Calculated properties

| Compound | Space group | Case | Theory | Remark | V/N [Å³ per atom] | measured |
|---|---|---|---|---|---|---|
| orthorhombic Mg14HfSn | Amm2 | - | DFT-r2SCAN | - | 22.2 | - |
| hexagonal Be5Ti | P6/mmm | - | DFT-r2SCAN | - | 9.4 | - |
| tetragonal TaPt3Al2 | P4/mmm | - | DFT-r2SCAN | - | 14.9 | - |
| orthorhombic Ba2Mg2SiGe | Pmc21 | - | DFT-r2SCAN | - | 28.1 | - |
| rhombohedral C4Cl3CoO4Si | R3 | uniaxial strain ε = +1.5% along [11-20] | r2SCAN+rVV10 | - | 18.5 | - |
| tetragonal V4MoAl | P4/mmm | - | DFT-r2SCAN | - | 13.9 | - |
| monoclinic CsBeBrCl2 | Cc | - | PET-OMat-S (machine-learned potential) | - | 34.5 | - |
| rhombohedral Ba2SrAs | R3m | - | r2SCAN+rVV10 | - | 53.1 | - |
| tetragonal Hf5Mn4Fe | P4/mmm | - | DFT-r2SCAN | - | 16.9 | - |
| cubic strontium peroxide | Pa-3 | - | r2SCAN+D4 | - | 15.9 | SrO2 (I4/mmm): volume 13.76 Å³/atom (diffraction) |
| orthorhombic CaAgZn10 | Pmmm | - | DFT-r2SCAN | - | 16.4 | - |
| orthorhombic gallium(II) sulfide | Pnnm | - | DFT-PBEsol | - | 19.9 | GaS (P63/mmc): volume 21.57 Å³/atom (diffraction) |
| monoclinic CsK2Tl2H5 | C2/m | - | DFT-r2SCAN | - | 23.0 | - |
| α-alumina | R-3c | - | DFT-r2SCAN | - | 8.5 | volume 8.50 Å³/atom (diffraction) |
| hexagonal SiSn | P63mc | - | DFT-r2SCAN | - | 27.2 | - |
| ZrCo2Ga Heusler alloy | - | - | MACE-MPA-0 (machine-learned potential) | - | 13.9 | - |
| cadmium germanium phosphide chalcopyrite | - | - | r2SCAN0 | - | 22.1 | volume 22.15 Å³/atom (diffraction) |
| monoclinic AgTe2S | Cm | - | r2SCAN+rVV10 | - | 25.9 | - |
| orthorhombic YbAlAsO | Pmc21 | - | DFT-r2SCAN | - | 19.7 | - |
| tetragonal MnRh5Cu2 | I4/mmm | - | DFT-r2SCAN | doubtful | 13.2 | - |
| hexagonal SrCo3Ga2 | P6/mmm | - | PET-OMat-S (machine-learned potential) | - | 15.8 | - |
| monoclinic AgCo2GaF8 | C2/m | - | r2SCAN+U | - | 12.6 | - |
| cubic TaCoSi | F-43m | - | GAM | - | 14.4 | - |
| monoclinic IrO(Se2O5)(SeO3) | Cc | - | r2SCAN+rVV10 | - | 13.7 | - |
| Li2TlBiBr6 | R-3 | - | r2SCAN+rVV10 | - | 32.5 | - |
| monoclinic Mg2N2S | C2/m | - | DFT-PBEsol | - | 13.4 | - |
| tetragonal NaAgCu2Cl4 | I-42m | - | DFT-r2SCAN | - | 23.1 | - |
| FrRb(O2)2 | C2/m | - | DFT-r2SCAN | - | 22.4 | - |
| trigonal PtSnTe3S | P3m1 | uniaxial strain ε = +0.5% along [11-20] | rev-vdW-DF2 | - | 26.8 | - |
| hexagonal NiV4S8 | P63/mmc | - | DFT-r2SCAN | - | 16.3 | - |
| orthorhombic Ba4Ti2Nb4O13 | Fmm2 | - | DFT-r2SCAN | - | 14.0 | - |
| hexagonal TiIrSi | P-62m | - | DFT-r2SCAN | - | 14.4 | - |